First-principles data

- GaO [Immm, #71]: HSE06 calculated smallest direct band-gap energy Eg,dir 3.13 eV, calculated Eg (with SOC) 3.11 eV
- russellite Bi2O6W: LDA calculated smallest direct band-gap energy Eg,dir 1.87 eV
- BaO8Re2 [I-4, #82]: HSE06 calculated smallest direct band-gap energy Eg,dir 5.56 eV
- GeN5TaY2 [Cmc2_1, #36]: HSE06 calculated smallest direct band-gap energy Eg,dir 1.44 eV, calculated Eg (with SOC) 1.14 eV, calculated min. direct gap (incl. SOC) 1.43 eV
- KIBrF [R3m]: HSE06 calculated smallest direct band-gap energy Eg,dir 2.69 eV, calculated Eg (with SOC) 2.35 eV, calculated min. direct gap (incl. SOC) 2.40 eV
- zircon-type O4ScV [I4_1/amd, #141]: r2SCANh calculated smallest direct band-gap energy Eg,dir 3.93 eV, density 3.80 g/cm^3, energy above the convex hull of competing phases -55 meV atom⁻¹; vs measured: optical gap = 3.49 eV (77 K, lowest band of the luminescence excitation spectrum), density = 3600 kg/m³
- AlMnSi [Fdd2, #43]: HSE06 calculated smallest direct band-gap energy Eg,dir 0.96 eV
- Br5Cl3Rb8 [R-3m, #166]: HSE06 calculated smallest direct band-gap energy Eg,dir 5.66 eV, calculated Eg (with SOC) 5.50 eV, calculated min. direct gap (incl. SOC) 5.50 eV
- AsIn3Te3 [Cm, #8]: HSE06 calculated smallest direct band-gap energy Eg,dir 0.45 eV
- KO12Se2V3 [Cm, #8]: r²SCAN calculated smallest direct band-gap energy Eg,dir 2.47 eV
- Rb2VO(P2O7) [Pnma]: HSE06 calculated smallest direct band-gap energy Eg,dir 4.45 eV
- La6MgO20P4 [P-1, #2]: HSE06 calculated smallest direct band-gap energy Eg,dir 6.69 eV, density 5.10 g/cm^3, energy above the convex hull of competing phases 67 meV atom⁻¹
- GaIn2NaSe3 [Pnnm, #58]: HSE06+D3 calculated smallest direct band-gap energy Eg,dir 1.44 eV, calculated Eg (with SOC) 1.36 eV, density 5.48 g/cm^3, energy above the convex hull of competing phases 21 meV atom⁻¹
- Cl4OPu [I4/m, #87]: HSE06 calculated smallest direct band-gap energy Eg,dir 1.77 eV
- C2H9BKN [P2_1/c, #14]: r2SCAN+rVV10 calculated smallest direct band-gap energy Eg,dir 4.15 eV
- Al10Ba3O20Ti [C2/m, #12]: HSE06 calculated smallest direct band-gap energy Eg,dir 5.24 eV, calculated Eg (with SOC) 5.11 eV
- C9H6N3O7Tb [P-1, #2]: r2SCAN+rVV10 (remark: 4f levels left out) calculated smallest direct band-gap energy Eg,dir 2.40 eV
- Cl4KLiZn [P2_1/m, #11]: r2SCAN+rVV10 calculated smallest direct band-gap energy Eg,dir 5.09 eV
- CsLiNpO3 [Cmcm, #63]: r2SCAN+U calculated smallest direct band-gap energy Eg,dir 1.89 eV, calculated Eg (with SOC) 1.84 eV
- Ag2GaRb3S4 [P2_1/c, #14]: HSE06 calculated smallest direct band-gap energy Eg,dir 3.07 eV
- beta-MgMoO4: HSE06 calculated smallest direct band-gap energy Eg,dir 5.23 eV; vs measured: band gap = 4.97 eV (single crystal, optical absorption edge)
- FeKS3Ta [P2_1/m, #11]: HSE06 calculated smallest direct band-gap energy Eg,dir 0.90 eV
- C14H8Br2S2 [C2/c, #15]: HSE06 calculated smallest direct band-gap energy Eg,dir 3.79 eV, calculated Eg (with SOC) 3.74 eV
- Ba2O6PoTi [R3, #146]: HSE06 calculated smallest direct band-gap energy Eg,dir 3.83 eV, density 6.98 g/cm^3